Task: estimate the r2SCAN meta-GGA result for Sc2PdZn [Fm-3m].
Answer: optical absorption per unit volume of a small spherical particle in water between 400 and 700 nm 25 μm²/μm³ and optical absorption per unit volume of a small spherical particle in water between 700 and 1350 nm 9.8 μm²/μm³

Q: What does r2SCAN meta-GGA give for Ba3Bi2O7 [I4/mmm]?
A: The theoretical band gap is 0.0 eV.

Q: What does r2SCAN meta-GGA give for Rb3NaIr2O9 [P6_3/mmc]?
A: The Drude plasma energy ħΩ_p is 0.54 eV, the RMS Fermi velocity is 0.57 ×10⁵ m/s, the bulk resistivity × electron mean free path is 101 ×10⁻¹⁶ Ω m², the min. plasma freq. is 0.35 eV, the ωp,max is 0.62 eV and the ρλ along the most favorable axis is 80.9 ×10⁻¹⁶ Ω m².

Task: estimate the TASK result for Sc3Ga2Al2N7 [R-3m].
Answer: effective mass of electrons 0.44 m0

Task: estimate the r²SCAN+rVV10 result for cubic FeCo(110)/rhombohedral Cs2O(0001) (remark: this method failed a lab check: work of separation).
Answer: ideal work of separation (W_sep) 0.62 J m⁻²

Task: estimate the GGA-PBEsol result for YRhGa [Pnma].
Answer: theoretical band gap 0.0 eV

Task: estimate the r2SCAN meta-GGA result for SrMg3SnN4 [Cm].
Answer: average volume per atom 14 A^3/atom

Q: What does r²SCAN+U give for LaBiO3 [C2/m]?
A: The rigidity modulus is 29 GPa and the E-modulus is 72 GPa.

Task: estimate the r2SCAN meta-GGA result for La4Sn2N [I4/mmm].
Answer: Vzz at the Sn nucleus -6.09 ×10²¹ V/m², ηQ(Sn) 0.00, Vzz at the N nucleus 4.12 ×10²¹ V/m², ηQ(N) 0.00, size of the N NMR quadrupolar coupling CQ 2.03 MHz and highest ν_NQR(N) 1.53 MHz

Task: estimate the r²SCAN+rVV10 result for Au3Tl2Te2 [I213].
Answer: average volume per atom 28 A^3/atom

Task: estimate the r²SCAN + spin-orbit coupling result for CdBeTe2 [Cm].
Answer: intrinsic electrical conductivity in the most conductive direction divided by the relaxation time at 900 K 4.8e-05 ×10¹⁸ per Ω m s, σ2/τ (undoped, 900 K) 4.4e-05 ×10¹⁸ per Ω m s and undoped electrical conductivity over relaxation time along the third principal axis at 900 K 1.2e-05 ×10¹⁸ per Ω m s

Task: estimate the SevenNet-l3i5 (machine-learned potential) result for Zr4Ti4Ag3Hg [I4mm].
Answer: average volume per atom 20 A^3/atom

Q: What does r²SCAN + spin-orbit coupling give for Ta4VFe3 [Pmmm]?
A: The magnetocrystalline anisotropy K is 3.37 MJ/m³ and the magnetocrystalline anisotropy energy is 0.82 meV per magnetic atom.

Task: estimate the r2SCAN meta-GGA result for TaCoSi(210) [Pnma] (terminated by Si over Ta).
Answer: E_surf 2.8 J m⁻²

Q: What does r²SCAN+rVV10 give for UBrCl2 [Cmcm]?
A: The density-of-states mass of conduction electrons is 1.0 m0, the effective density of states in the conduction band at room temperature is 2.7e+19 cm⁻³, the energy offset of the next same-spin conduction band is 0.07 eV, the hole eff. mass is 44 m0, the hole DOS effective mass is 19 m0 and the NV (300 K) is 2.1e+21 cm⁻³.

Task: estimate the r2SCAN meta-GGA result for MnSiN2 [Pna2_1].
Answer: Néel point 529 K, mean-field critical temperature 891 K, paramagnetic Curie–Weiss temperature -1090 K, magnon bandwidth 99 meV and largest spin-wave velocity 33 km/s
Experimentally, it has a Néel temperature of 443 K (by magnetic susceptibility, on a polycrystal).

Q: What does r²SCAN+U give for FeAl(BO3)2 [R-3]?
A: The Δa/a (%) per 1% ΔV/V is 0.24 and the percent change in lattice parameter c per 1% change in volume is 0.51.

Q: What does r2SCAN meta-GGA give for the As_Ge–H_i center in Ge?
A: The binding energy for As_Ge• + H_i′ -> (As_Ge–H_i)× (positive = bound) is 0.87 eV.

Q: What does r2SCAN meta-GGA give for CrMnRh2 [Cmmm]?
A: The shortest Cr–Rh distance is 2.65 angstrom and the shortest Mn–Rh distance is 2.65 angstrom.

Task: estimate the HSE06 + spin-orbit coupling result for La2PdS3 [C2/c].
Answer: thermopower S (undoped, T = 900 K) -429 μV K⁻¹

Q: What does r²SCAN+rVV10 with HSE06 band edges give for the point defect As_S in orpiment (As2S3) (4e site (0.06, 0.71, 0.12)) (remark: further charges may be stable)?
A: The ZPL energy for hole capture by the -1 charge state is 1.39 eV, the lattice reorganization energy λ (h⁺ capture, initial q = -1) is 0.23 eV, the average phonon energy for hole capture in charge state -1 is 26 meV, the lower bound on the Huang–Rhys factor S for hole capture in charge state -1 is 9.0, the classical hole capture barrier from the configuration coordinate diagram (initial charge -1) is 1.42 eV and the vertical emission energy for radiative hole capture by the -1 state is 1.15 eV.

Q: What does r²SCAN+rVV10 give for C14H14Cl2N2O4Zn [C2/c]?
A: The effective mass of electrons is 1.50 m0.

Q: What does r2SCAN meta-GGA give for Ca10(PO4)6Se [P-3]?
A: The vibrational free energy F_vib at T = 50 K is 81 meV atom⁻¹, the vibrational free energy F_vib at T = 100 K is 79 meV atom⁻¹, the vibrational free energy F_vib at T = 200 K is 70 meV atom⁻¹, the vibrational free energy F_vib at T = 298 K is 54 meV atom⁻¹, the vibrational free energy F_vib at T = 600 K is -28 meV atom⁻¹ and the vibrational free energy F_vib at T = 1000 K is -191 meV atom⁻¹.

Q: What does r2SCAN meta-GGA give for Y3Pd2Ag2 [Cmmm]?
A: The N(EF) is 0.61 per eV per atom.